Compound	Symmetry	System	Method	Remark	Result	experimental value
Ca2In2S5	P-3m1	-	HSE06	-	calculated E_gap 1.67 eV	-
Zr2Rh3Sn2	R3m	-	r2SCAN	-	DOS at the Fermi level (SOC included) 0.52 per eV per atom	-
Sr3CuIrO6	C2/c	-	r2SCAN shifted to the HSE06 gap	-	calculated absorption threshold measured from the band-gap energy 0.04 eV; threshold energy for direct absorption of 10 per micrometer 2.07 eV; direct absorption coefficient at 589 nm 12 per μm; ideal solar conversion efficiency of a 0.5 micron thick PV cell without phonon-assisted absorption 28.3 %	-
SiSe2	I-42d	P on Si's site	r2SCAN+rVV10 with HSE06 band edges	further charges may be stable	(0/+) level relative to the valence band maximum 1.71 eV; (0/+) level's depth below the conduction band minimum 1.56 eV; (-/0) level relative to the valence band maximum 1.85 eV; (-/0) level's depth below the conduction band minimum 1.42 eV; (3-/-) level relative to the valence band maximum 3.23 eV; (3-/-) level's depth below the conduction band minimum 0.05 eV	-
BaPdPbSn2	I4mm	-	HSE06	-	calculated E_gap 0.00 eV	-
Sr2ScSbO6	P21/c	V_O center, site 4e at 0.31 0.23 0.03	r2SCAN with HSE06 band edges	further charges may be stable	(+/2+) level relative to the valence band maximum 2.59 eV; (+/2+) level's depth below the conduction band minimum 3.11 eV; (0/+) level relative to the valence band maximum 2.63 eV; (0/+) level's depth below the conduction band minimum 3.08 eV	-
BaCu(SeO3)2	P21/c	-	r2SCAN	-	net magnetization 0.074 T	-
Cs2MnAuSe4	Amm2	-	r2SCAN+rVV10	-	heat of formation -0.82 eV per atom	-
Ca4Ni3CoSi8O24	P2	-	r2SCAN+U	-	energy above the convex hull 0.0 meV per atom; ρ 3.79 g/cc	-
In2Ga3P2As3	Imm2	-	HSE06	-	first-shell Ga bond distance (max.) 2.474 Å	-
Ag5Se2S	Imm2	-	r2SCAN	-	electron occupation of the 4d subshell per silver atom 9.8; barycentre of the filled part of the Ag 4d band referenced to the Fermi energy -3.71 eV; electron occupation of the 4p subshell per selenium atom 4.8; barycentre of the filled part of the Se 4p band referenced to the Fermi energy -2.92 eV; electron occupation of the 3p subshell per sulfur atom 4.9; barycentre of the filled part of the S 3p band referenced to the Fermi energy -3.09 eV	-
BaVF7	P21/m	-	r2SCAN	-	F_vib(50 K) 55 meV per atom; F_vib(100 K) 51 meV per atom; F_vib(200 K) 37 meV per atom; F_vib(298 K) 15 meV per atom; F_vib(600 K) -92 meV per atom; F_vib(1000 K) -289 meV per atom	-
C28H28CdCl2N8	P-1	-	r2SCAN+rVV10	-	average volume of cadmium atoms by Bader partitioning 15.4 Å^3; average volume of carbon atoms by Bader partitioning 10.2 Å^3; average volume of nitrogen atoms by Bader partitioning 12.9 Å^3; average volume of hydrogen atoms by Bader partitioning 6.3 Å^3; average volume of chlorine atoms by Bader partitioning 33.8 Å^3	-
TiCuAl	P63/mmc	-	r2SCAN	-	unit cell dimension a 4.217 Å; cell length c 5.665 Å; ρ 5.268 g/cc; average nearest-neighbour interatomic distance 2.562 Å	-
PbFeP2O7	P21/c	-	r2SCAN+U	-	energy above the convex hull 0.0 meV per atom; ρ 5.02 g/cc; heat of formation with spin-orbit effects included -2.211 eV per atom	-
InAsSe(0 0 1) surface	Pnma	-	r2SCAN+rVV10	-	semilocal electron affinity χ = E_vac − E_C 4.39 eV; semilocal ionisation potential IP = E_vac − E_V 5.27 eV	-
TiTaMnNi	F-43m	+1% biaxial strain in the (001) plane, other dimensions held	PET-MAD-S 1.6 (machine-learned potential)	without LO-TO splitting	highest-frequency Γ mode without LO–TO splitting 248 cm^-1	-
Sc2NbAlB8	P6/mmm	-	r2SCAN	-	heat of formation -0.71 eV per atom	-
Ba2Ga2TaNbO10	P-1	-	MACE-MPA-0 (machine-learned potential)	-	bulk elastic modulus 113 GPa	-
LaRhIn4Si2	P4/mmm	-	PBEsol+DMFT	-	largest screened d-shell local moment in the paramagnetic phase 0.000 μ_B; highest instantaneous on-site magnetic moment of the d electrons 1.103 μ_B; quasi-particle mass in units of the bare band mass 1.007	-
La5LuIn2N2	I4/mmm	-	r2SCAN	-	volume 26.0 A^3/atom	-
Zr6RuN	P-1	-	r2SCAN	-	reflectance (λ = 450 nm) 53 %; reflectance (λ = 550 nm) 54 %; reflectance (λ = 633 nm) 55 %; reflectance (λ = 650 nm) 55 %	-
MnIn2HfO6	R3	-	r2SCAN+U	-	unsigned quadrupole coupling constant (QCC) of Hf 909 MHz; highest Hf NQR frequency 195 MHz	-
Zn2CrSe4	P-42m	-	rev-vdW-DF2	-	ρ 4.612 g/cc; average nearest-neighbour interatomic distance 2.381 Å; unit cell dimension a 5.733 Å; cell length c 5.463 Å; mean bond length between the Zn site and its 4 nearest neighbours 2.479 Å	-
Pmn21 TaIrTe4(001) grown on P-4m2 CdZnTe2(100) [zincblende (110)]	-	-	r2SCAN+rVV10	-	smallest cross-interface atomic separation 3.30 Å; interfacial dipole -0.16 eV	-
MnP2O7	Pa-3	-	r2SCAN+U	-	bulk elastic modulus 101 GPa	-
MgSb2Te4	R-3m	-	HSE06	-	calculated E_gap 0.77 eV	-
C14H14BrFO	P1	-	r2SCAN+rVV10	-	hole band mass in a direction inclined at 4° to [100] 4.0 m₀; m_h* (12° from b) 8.5 m₀	-
PtTe5	P2/m	-	PBEsol	-	frequency of the lowest Γ-point optical mode (negative values denote imaginary frequencies) 54.73 cm^-1	-
Sc6C2PSe3	P-1	neutral V_C center, 36-atom cell, from the pure elements	SevenNet-l3i5 (machine-learned potential)	-	defect formation enthalpy ΔH_f 1.26 eV	-
NaLiCdBr4	Imma	-	r2SCAN+rVV10	-	volume 27.1 A^3/atom	-
Ba3BiRu2O9	P-3m1	-	r2SCAN	-	volume 14.4 A^3/atom	Ba3BiRu2O9 (C2/c): volume = 15.02 Å³/atom (293 K, diffraction)